hexagonal Li₂B₁₀H₁₀ (P6₄22) was studied in r2SCAN meta-GGA, where its largest Pockels coefficient equals 0.03 pm/V, its largest n3r equals 0.14 pm/V and its largest n3r over the permittivity along the field equals 0.03 pm/V. Within r2SCAN meta-GGA, B3AsO6 (C2) is found to have a largest Pockels coefficient of 11.9 pm/V, a largest n3r of 65.1 pm/V and a largest n3r over the permittivity along the field of 3.87 pm/V. Within r2SCAN meta-GGA, zinc-blende CdS is found to have a largest Pockels coefficient of 3.93 pm/V, a largest n3r of 50.6 pm/V, a largest n3r over the permittivity along the field of 5.57 pm/V and a refractive index of 2.344. Experimentally, it has a refractive index of 2.5 (hawleyite, at 589 nm). tetragonal Zn₂SnGeP₄ (I-4) was studied in r2SCAN meta-GGA, where its largest Pockels coefficient equals 2.92 pm/V, its largest n3r equals 101 pm/V and its largest n3r over the permittivity along the field equals 8.00 pm/V. Within r2SCAN and r2SCAN+rVV10, tetragonal AuInTe₂ (I-42m) is found to have a largest Pockels coefficient of 4.58 pm/V, a largest n3r of 113 pm/V and a largest n3r over the permittivity along the field of 10.3 pm/V. cubic Ag₃NbS₄ (P-43m) was studied in r2SCAN and r2SCAN+rVV10, where its largest Pockels coefficient equals 0.46 pm/V, its largest n3r equals 4.89 pm/V, its largest n3r over the permittivity along the field equals 0.94 pm/V and its refractive index equals 2.197. C40 CrSi₂ was studied in r2SCAN meta-GGA, where its largest Pockels coefficient equals 0.29 pm/V, its largest n3r equals 38.1 pm/V and its largest n3r over the permittivity along the field equals 0.67 pm/V. InAl4Sb5 (Imm2) was studied in r2SCAN and r2SCAN+rVV10, where its largest Pockels coefficient equals 2.85 pm/V, its largest n3r equals 102 pm/V and its largest n3r over the permittivity along the field equals 8.28 pm/V. trigonal BaAlSiH (P3m1) was studied in r2SCAN meta-GGA, where its largest Pockels coefficient equals 8.47 pm/V, its largest n3r equals 284 pm/V and its largest n3r over the permittivity along the field equals 15.9 pm/V. YAl2N3 (Cmc21) was studied in r2SCAN meta-GGA, where its largest Pockels coefficient equals 1.12 pm/V, its largest n3r equals 12.6 pm/V and its largest n3r over the permittivity along the field equals 0.77 pm/V. Within r2SCAN meta-GGA, orthorhombic Ca₅Ga₆O₁₄ (Cmc2₁) is found to have a largest Pockels coefficient of 0.56 pm/V, a largest n3r of 3.25 pm/V and a largest n3r over the permittivity along the field of 0.28 pm/V. tetragonal AgAlGeSe₄ (I-4) was studied in r2SCAN and r2SCAN+rVV10, where its largest Pockels coefficient equals 5.78 pm/V, its largest n3r equals 98.4 pm/V and its largest n3r over the permittivity along the field equals 11.1 pm/V. Within r2SCAN meta-GGA, BaSi6N8 (Imm2) is found to have a largest Pockels coefficient of 0.81 pm/V, a largest n3r of 7.87 pm/V and a largest n3r over the permittivity along the field of 0.71 pm/V. V2O5 (Fdd2) was studied in r2SCAN meta-GGA, where its largest Pockels coefficient equals 5.68 pm/V, its largest n3r equals 28.5 pm/V and its largest n3r over the permittivity along the field equals 5.56 pm/V. Within r2SCAN meta-GGA, orthorhombic NaYSiO₄ (Pnma) is found to have a largest Pockels coefficient of 0.00 pm/V, a largest n3r of 0.00 pm/V and a largest n3r over the permittivity along the field of 0.00 pm/V. ZB InP was studied in r2SCAN and r2SCAN+rVV10, where its largest Pockels coefficient equals 2.79 pm/V, its largest n3r equals 83.4 pm/V, its largest n3r over the permittivity along the field equals 6.67 pm/V and its refractive index equals 3.102. Experimentally, it has a refractive index of 3.05 (at 10000 nm). Within r2SCAN and r2SCAN+rVV10, orthorhombic SnOF₂ (Pca2₁) is found to have a largest Pockels coefficient of 2.35 pm/V, a largest n3r of 11.8 pm/V and a largest n3r over the permittivity along the field of 0.75 pm/V. Within r2SCAN and r2SCAN+rVV10, Mg5Te4S (P3m1) is found to have a largest Pockels coefficient of 0.94 pm/V, a largest n3r of 10.1 pm/V and a largest n3r over the permittivity along the field of 1.29 pm/V. Within r2SCAN and r2SCAN+rVV10, tetragonal SnSiSe₄ (P-42c) is found to have a largest Pockels coefficient of 3.89 pm/V, a largest n3r of 71.0 pm/V and a largest n3r over the permittivity along the field of 7.38 pm/V. γ-SeO₂ was studied in r2SCAN and r2SCAN+rVV10, where its largest Pockels coefficient equals 11.5 pm/V, its largest n3r equals 88.5 pm/V and its largest n3r over the permittivity along the field equals 9.62 pm/V. Within r2SCAN meta-GGA, triclinic Cu₂InAlSe₂S₂ (P1) is found to have a largest Pockels coefficient of 4.01 pm/V, a largest n3r of 87.3 pm/V and a largest n3r over the permittivity along the field of 8.47 pm/V. Within r2SCAN and r2SCAN+rVV10, orthorhombic MgHgSe₂ (Pmn2₁) is found to have a largest Pockels coefficient of 9.89 pm/V, a largest n3r of 166 pm/V and a largest n3r over the permittivity along the field of 13.0 pm/V.